Calculated properties

DFT-r2SCAN gives Sr₂(OH)₂ICl (space group P3m1) a me* (DOS) of 0.42 m_e, an effective density of states in the conduction band at 300 K of 6.9e+18 per cm³, an E_CB2 − E_CB1 of 1.24 eV, an effective mass (holes) of 1.6 m_e, a hole density-of-states effective mass of 4.0 m_e and a 300 K effective density of valence-band states NV of 2e+20 per cm³.
LC-ωPBE predicts that MnAl2TiO6 (space group R3) (-0.5% biaxial strain in the (0001) plane) (remark: not the ground state) has a largest on-site spin moment of 4.304 Bohr magnetons.
DFT-r2SCAN gives Ca₂La₄Sn₂CN (space group I4/mmm) a lowest zone-centre optic mode frequency (negative when imaginary) of 37.09 1/cm.
r²SCAN+rVV10 predicts that amorphous Si51Al38Ca11 oxynitride with 41% N (remark: a learned potential made the glass) has a density (d) of 2.974 g/cm3, a tensile modulus of 160 GPa, an avg. CN of cations of 4.39, a mean bond distance of 1.869 Å and a formation energy of -2.29 eV atom⁻¹.
DFT-r2SCAN gives Sc₂IrPtIn₄ (space group Amm2) a Sc 3d electron count per atom (filled states) of 1.7, a centre of gravity of the occupied Sc 3d states with respect to the Fermi energy of -2.19 eV, an Ir 5d electron count per atom (filled states) of 8.2, a centre of gravity of the occupied Ir 5d states with respect to the Fermi energy of -2.63 eV, a Pt 5d electron count per atom (filled states) of 9.0 and a centre of gravity of the occupied Pt 5d states with respect to the Fermi energy of -3.73 eV.
r²SCAN+rVV10 predicts that C₃H₇O₅P (space group P2₁/c) has a P-site Vzz of -4.79 ×10²¹ V/m² and an EFG asymmetry (P) of 0.56.
DFT-r2SCAN gives Ag₂F₅ (space group P-1) a net spin moment of 0.0 μB/atom.
DFT (LDA) gives KCoF₃ (space group P4/mmm) (+1.5% strain along the [001] axis, no transverse cell relaxation) a DOS near EF (about ±0.4 eV) of 0.713 states/eV per atom and a largest on-site spin moment of 2.577 Bohr magnetons. Measurements on unstrained KCoF3 (P4/mmm) find an ordered moment of 3.33 μB (powder, for Co, neutron diffraction).
r²SCAN+rVV10 predicts that MnAs₂S₄ (space group C2/m) has a shear modulus of 12.7 GPa, a tensile modulus of 33.3 GPa, a Poisson ratio of 0.31, a theoretical density of 3.72 g/cm3, a hydrostatic bulk modulus of 23.2 GPa and an elastic anisotropy index Aᵁ of 13.
time-dependent r²SCAN predicts that LiAl₃Si₆ (space group Cmmm) has a main peak position of the TDDFT energy-loss function of 16.3 eV.
PET-MAD-S 1.6+D3(BJ) (machine-learned potential) predicts that MgZn₃O₄ (space group P-43m) (at 2 GPa) has a volume per atom of 12 Å3/atom.
DFT-r2SCAN predicts that TiN on AlGaAs2(110) has a specific interfacial energy of 1.75 J/m².